[r2SCAN] monoclinic SrLaZnRuO6 (space group Pc): frequency of the highest phonon mode = 712 cm^-1, mean vibrational frequency = 304 cm^-1, equivalent Debye temperature for the first phonon frequency moment = 583 K, maximum phonon gap width Δω_max = 56 cm^-1, E_ZPE = 56.5 meV per atom, specific heat at constant volume at 298 K = 0.416 J/g·K
[PBEsol] trigonal Ti3WAl2 (space group P-3m1): bulk modulus B_0 = 152 GPa
[r2SCAN] Zn3B7O13F boracite: mean atomic volume = 9.1 Å³/atom
[r2SCAN] tetragonal LaNiAuGe2 (space group P4/nmm): real part of the relative permittivity at 633 nm = 1.3, dielectric loss factor ε″ at 633 nm wavelength = 15
[r2SCAN with spin–orbit coupling] orthorhombic InAl2N3 (space group Cmc21), electrons as charge carriers: maximum PF/τ at room temperature = 2.1 ×10¹⁰ W/(m K² s), maximum PF/τ at 600 K = 5.8 ×10¹⁰ W/(m K² s), maximum PF/τ at 900 K = 10 ×10¹⁰ W/(m K² s)
[BLYP] Ti3Ir2NiAl3 (space group P-62m): mean atomic volume = 15.5 Å³/atom
[r2SCAN] cubic ScPtZn2 (space group Fm-3m): shear modulus μ = 45.1 GPa, modulus of elasticity in tension = 122 GPa, Poisson's ratio σ = 0.36, crystal density = 10.1 g/cm³, bulk modulus of elasticity = 141 GPa, universal anisotropy index A^U = 10
[r2SCAN with HSE06's shift] amorphous Al2O3-HfO2-TiO2 (37.1 mol% HfO2 and 20 mol% TiO2, balance Al2O3) (remark: a learned potential made the glass): computed Tauc gap = 4.464 eV, index of refraction at 633 nm = 1.915
[r2SCAN+DMFT at 600 K with a fixed double counting] orthorhombic Li8Sr4Fe4Al4As11P (space group Cmm2), double counting: fixed, bands: r2scan, kelvin: 600: relative DMFT spectral weight of the magnetic ions at the poorer gap edge (taken as 0 for no gap or a gap set by a wide band) = 0.00 %
[PBEsol] tetragonal RuO2 (space group P42/mnm): shear modulus μ = 97.5 GPa, modulus of elasticity in tension = 262 GPa
[mBEEF] orthorhombic TiVSn2O8 (space group Immm): mean atomic volume = 11.2 Å³/atom
[r2SCAN with HSE06's shift] amorphous Ge22In17Te61 (remark: a learned potential made the glass): index of refraction at 1550 nm = 4.312
[HSE06] tetragonal MgSiAs2(110) on top of chalcopyrite MgGeAs2(110) (remark: not checked against measurements): ΔE_v (MgSiAs2 relative to MgGeAs2) = -0.21 eV, ΔE_c (MgSiAs2 relative to MgGeAs2) = 0.02 eV
[r2SCAN with HSE06 band edges] SrB2O4 (space group Pbcn), Ge on B's site, in the growth that favours it most (remark: further charges may be stable): defect formation energy ΔH_D,q (q = +1, E_F = E_V) = -1.14 eV, defect formation energy ΔH_D,q (q = 0, E_F = E_V) = 2.09 eV, defect formation energy ΔH_D,q (q = -1, E_F = E_V) = 5.28 eV
[r2SCAN+rVV10] amorphous As14Ge25Se61 (remark: a learned potential made the glass): harmonic specific heat at 100 K = 0.218 J/g·K, harmonic specific heat at 150 K = 0.264 J/g·K, harmonic specific heat at 200 K = 0.287 J/g·K, harmonic specific heat at 250 K = 0.299 J/g·K, harmonic specific heat at room temperature = 0.306 J/g·K, harmonic specific heat at 400 K = 0.314 J/g·K
[r2SCAN+rVV10] trigonal Rb2CuRhBr6 (space group P-3m1): average Bader volume of Rb = 28.4 Å3, average Bader volume of Cu = 12.2 Å3, average Bader volume of Rh = 14.4 Å3, average Bader volume of Br = 33.0 Å3
[r2SCAN+rVV10] tetragonal Cs3BiBr6 (space group P42/m): average Bader charge of Cs = 0.85 e, average Bader charge of Bi = 1.52 e, average Bader charge of Br = -0.68 e
[r2SCAN with spin–orbit coupling] rhombohedral Ba2Zr7O16 (space group R-3), electrons as charge carriers: absolute Seebeck coefficient S(T = 600 K) at doping level N = 1e+18 cm⁻³ = -720 uV/K, absolute Seebeck coefficient S(T = 600 K) at doping level N = 1e+19 cm⁻³ = -522 uV/K, absolute Seebeck coefficient S(T = 600 K) at doping level N = 1e+20 cm⁻³ = -323 uV/K, absolute Seebeck coefficient S(T = 600 K) at doping level N = 1e+21 cm⁻³ = -123 uV/K
[HSE06] perovskite KMgF3, S_F (remark: further charges may be stable): (3+/2+) defect level above the top of the valence band = 1.54 eV, (3+/2+) defect level below the bottom of the conduction band = 8.06 eV, (2+/+) defect level above the top of the valence band = 1.91 eV, (2+/+) defect level below the bottom of the conduction band = 7.70 eV, (+/0) defect level above the top of the valence band = 2.91 eV, (+/0) defect level below the bottom of the conduction band = 6.70 eV
[r2SCAN] tetragonal LaScPt (space group P4/nmm): number of 5d electrons per lanthanum atom in filled states = 2.4, mean energy of the filled lanthanum 5d states measured from the Fermi level = -1.55 eV, number of 4f electrons per lanthanum atom in filled states = 0.1, mean energy of the filled lanthanum 4f states measured from the Fermi level = -2.06 eV, number of 3d electrons per scandium atom in filled states = 1.8, mean energy of the filled scandium 3d states measured from the Fermi level = -2.02 eV
[r2SCAN] Rb3KMg2Sn2 (space group Pm): E above hull = 2 meV per atom, atomization energy per atom = 1.86 eV atom⁻¹, crystal density = 2.85 g/cm³, ΔH_f (incl. SOC) = -0.235 eV atom⁻¹
[HSE06] monoclinic SrFeO2I (space group C2/m): largest unsigned sphere-projected magnetic moment among iron sites = 3.86 μ_B, largest unsigned sphere-projected magnetic moment among oxygen sites = 0.13 μ_B
[r2SCAN] tetragonal Al8Si (space group I4/mmm): superconducting gap Δ = 0.40 meV, superconducting gap spread = 42 %, London magnetic penetration depth = 23 nm, ξ = 470 nm, electronic specific heat coefficient γ including electron-phonon enhancement = 12 mJ/(K² mol of formula units), spin-summed density of states at the Fermi energy = 0.37 per eV per atom
[r2SCAN] tetragonal FeCo3Ni4 (space group I4/mmm): crystal density = 9.04 g/cm³, energy above the convex hull of competing phases = 15 meV per atom, atomization energy per atom = 4.72 eV atom⁻¹, Fermi-level density of states = 0.46 per eV per atom
[HSE06] tetragonal BaZrN2 (space group I-42d): computed E_gap = 3.16 eV; vs measured: BaZrN2 (P4/nmm): band gap = 1.97 eV (polycrystal, optical absorption edge)
[r2SCAN] LiTi2Ta6Nb10C15S6 (space group P31m): magnetic moment = 0.00 Bohr magnetons per atom
[HSE06] monoclinic Sr2CaUS6 (space group P21/c): computed E_gap = 2.36 eV
[HSE06] Zr2AuNiCu2In2 (space group P-4m2) (remark: doubtful: it includes the strain energy of another functional's geometry): E_form = -0.43 eV atom⁻¹
[r2SCAN+rVV10 with HSE06 band edges] orthorhombic MgB7(010) on top of orthorhombic Na2S5(110): ΔE_v (MgB7 relative to Na2S5) = 0.74 eV, ΔE_c (MgB7 relative to Na2S5) = 0.12 eV
[r2SCAN] Pd8Te2Se (space group C2/m): mean atomic volume = 17.1 Å³/atom
[RPBE] Y3GeN2 (space group P63/mmc), (10-10) surface: non-dissociative N2 adsorption energy with the RPBE functional = -0.48 eV
[PBEsol] orthorhombic MoCoPt2 (space group Pmm2), moments alternating up-down-up-down: DOS within ~0.4 eV of E_F = 1.072 states/eV per atom, maximum spin magnetic moment on a single atom = 1.659 μ_B, total energy relative to the calculation initialised with parallel magnetic moments = 31.17 meV per Co atom